Compound & Space group & System & expt. & Method & Remark & Result \\
\hline
Bi$_2$O$_6$S & C2/c & Pb$_{Bi}$ center & - & DD-RSH-CAM & - & (+/-) transition level above the valence band 1.36 eV; (+/-) transition level below the conduction band 3.45 eV \\
MnYB$_2$ & Pnma & double counting: fixed, bands: r2scan, kelvin: 600 & - & r2SCAN+DMFT at 600 K with a fixed double counting & - & percentage of magnetic-ion-derived states at the poorer edge of the DMFT gap E$_g$, reported as 0 if E$_g$ is zero or set by a wide band 0.00 % \\
In$_2$AgSbTe$_2$ & Cmc2$_1$ & - & - & r2SCAN+rVV10 & - & EFG tensor eigenvalue V$_{zz}$ for Sb -30.5 ×10²¹ V/m²; asymmetry parameter of the electric field gradient at Sb 0.29; magnitude of C$_Q$(Sb) 401 MHz; Sb NQR frequency ν$_{NQR}$ (highest line) 118 MHz; EFG tensor eigenvalue V$_{zz}$ for Te -19.5 ×10²¹ V/m²; asymmetry parameter of the electric field gradient at Te 0.23 \\
V$_2$Zn$_3$O$_8$ & R$\bar{3}$m & +1% biaxial strain in the (0001) plane & unstrained V2Zn3O8 (Cmce): band gap 2.96 eV (powder, UV-vis absorption edge with integrating sphere) & optPBE-vdW & - & theoretical minimum direct band gap 3.032 eV \\
Mg$_3$Mn$_3$As$_4$O$_{16}$ & P2$_1$/c & - & - & r2SCAN+U & - & density-of-states mass of conduction electrons 0.43 m_0; N$_C$ (300 K) 7.2e+18 cm⁻³; energy offset of the next same-spin conduction band 0.61 eV; valence band DOS mass 19 m_0; valence band effective density of states N$_v$ at 300 K 2e+21 cm⁻³; valence-band separation E$_{v1}$ − E$_{v2}$ within the VBM spin channel 0.00 eV \\
AuRhCa$_4$ & C2/c & - & - & r2SCAN meta-GGA & - & EFG tensor eigenvalue V$_{zz}$ for Rh -10.8 ×10²¹ V/m²; asymmetry parameter of the electric field gradient at Rh 0.29 \\
TiRb$_3$Cl$_4$F$_2$ & I4/mmm & - & - & HSE06 hybrid DFT & - & size of the largest magnetic moment inside any titanium atomic sphere 0.65 μB \\
ordered Hf$_2$Se$_{2.5}$S$_{0.5}$ & C2/m & - & - & r2SCAN meta-GGA & - & ω$_p$ 2.73 eV; root-mean-square Fermi velocity 5.44 ×10⁵ m/s; ρ$_{0λ}$ product 38.2 ×10⁻¹⁶ Ω m²; lowest plasma frequency ω$_p$ 0.99 eV; plasma frequency along the direction where it is highest 3.99 eV; ρλ product along the best axis 19.1 ×10⁻¹⁶ Ω m² \\
Ga$_2$MnF$_6$ & C2/c & (010) surface, 2 F termination above 2 F and 2 Ga & - & r2SCAN+U & - & specific surface energy 0.40 J/m^2 \\
Lu2SnCl2 & P-3m1 & sheet, 2 layers & - & rev-vdW-DF2 & - & work function φ 3.70 eV \\
AuCu$_2$ & Pnma & - & - & r2SCAN meta-GGA & - & copper 3d density of states at the Fermi energy per eV per copper atom 0.11; gold 5d density of states at the Fermi energy per eV per gold atom 0.080 \\
cubic Cu(100)/triclinic CaGe$_2$O$_5$(10$\bar{1}$) stack & - & - & - & r2SCAN+rVV10 with HSE06 band edges & this method failed a lab check: a barrier's change between two metals on one substrate & φ$_{Bn}$ 1.81 eV; φ$_{Bp}$ 2.86 eV \\
Rb$_2$Te$_5$ & C2/m & - & - & r2SCAN+rVV10 & - & first-neighbor distance r(Te–Te) 2.79 Å; nearest-neighbour Rb–Te distance 3.69 Å \\
ZnCuNiY & R3m & - & - & DFT (PBEsol) & - & formation energy from the elements -0.31 eV/atom \\
In2TeS2 & I41md & In 3d core level, reference: indium, in space group 139 & - & r2SCAN meta-GGA & - & E$_B$ measured from E$_{VBM}$ 444.03 eV; ΔBE 0.13 eV; initial-state contribution to the binding energy shift -0.84 eV; BE shift due to core-hole screening 0.96 eV \\
SnIn$_5$Ag & C2/c & - & - & r2SCAN meta-GGA & - & EFG tensor eigenvalue V$_{zz}$ for Ag 2.26 ×10²¹ V/m²; asymmetry parameter of the electric field gradient at Ag 0.52; EFG tensor eigenvalue V$_{zz}$ for Sn 4.35 ×10²¹ V/m²; asymmetry parameter of the electric field gradient at Sn 0.36 \\
Al$_2$InAu$_7$ & I4/mmm & - & - & r2SCAN meta-GGA & - & mean Bader effective charge Q$_B$ of Au -0.72 e; mean Bader effective charge Q$_B$ of In 0.90 e; mean Bader effective charge Q$_B$ of Al 2.08 e \\
CaCo$_3$P$_4$O$_{14}$ & P2$_1$/c & (100) surface, O (out of PO) termination above half a plane of Ca, P (out of PO) and O & - & r2SCAN+U & - & specific surface energy 0.75 J/m^2 \\
Li5TiN3 & Imm2 & - & - & r2SCANh & - & formation energy from the elements -1.00 eV/atom \\
CoY & R$\bar{3}$m & - & - & r2SCAN+rVV10 & - & bulk modulus K 62 GPa \\
CoMgBi$_2$O$_6$ & P2$_1$/c & - & - & r2SCAN+U & - & total spin moment (SOC included) 0.85 μB per formula unit \\
Al$_5$Mn$_2$ & C2/m & - & - & r2SCAN meta-GGA & - & ω$_p$ 3.12 eV; root-mean-square Fermi velocity 3.83 ×10⁵ m/s; ρ$_{0λ}$ product 20.7 ×10⁻¹⁶ Ω m²; lowest plasma frequency ω$_p$ 2.77 eV; plasma frequency along the direction where it is highest 3.35 eV; ρλ product along the best axis 18.1 ×10⁻¹⁶ Ω m² \\
Bi$_4$AuRh & C2/c & - & - & r2SCAN+rVV10 & - & EFG tensor eigenvalue V$_{zz}$ for Rh -2.43 ×10²¹ V/m² \\
Pt & R$\bar{3}$m & - & - & r2SCAN meta-GGA & - & number of 5d electrons per platinum atom in filled states 8.9; mean energy of the filled platinum 5d states measured from the Fermi level -3.38 eV \\